lithium selenogallate [P-4m2, tetragonal] by r²SCAN+rVV10 => mean atomic volume 23 A^3/atom; vs measured: LiGaSe2 (Pna21): volume = 22.98 Å³/atom (diffraction)